Formula & Symmetry & Case & Functional & Remark & Mean atomic volume [Å^3/atom] & lab value \\
\hline
PtAu intermetallic & P4/nmm & - & PET-OMat-S (machine-learned potential) & - & 16.7 & - \\
FeCuP6 (iron copper phosphide) & C2/m & - & DFT (r2SCAN) & - & 15.1 & - \\
CuCoSnS4 & Imma & - & BEEF-vdW & - & 18.5 & - \\
Na2ZrBr6 (sodium zirconium bromide) & R-3 & - & r2SCAN+rVV10 & - & 29.9 & - \\
MnAu2 intermetallic & I4/mmm & - & WC & - & 16.3 & - \\
MgRuPb2O6 (magnesium ruthenium lead oxide) & C2/m & - & HSE03 & doubtful & 12.2 & - \\
La2PtZn4Ge3 (lanthanum platinum zinc germanide) & P-4m2 & - & DFT (r2SCAN) & - & 19.4 & - \\
BaGeAs2O8 & C2/m & biaxially strained by +1% in the (001) plane & DFT (r2SCAN) & - & 14.2 & - \\
BaPdZn2 intermetallic & R-3m & biaxially strained by +3.6% in the (0001) plane & hybrid DFT (HSE06) & - & 26.1 & - \\
W & Pm-3n & [110] axis strained uniaxially by -1% & PET-OMat-S (machine-learned potential) & - & 16.4 & unstrained W (Pm-3n): volume = 16.42 Å³/atom (diffraction) \\
bcc Sn & - & at p = 3 GPa & DFT (r2SCAN) & - & 25.5 & Sn (I41/amd) at ambient pressure: volume = 27.05 Å³/atom (diffraction) \\
InGa2Al2P5 (indium gallium aluminum phosphide) & C222 & - & DFT (PBEsol) & doubtful: it relaxed to a cell whose proportions differ from the given one's by over 8% & 21.2 & - \\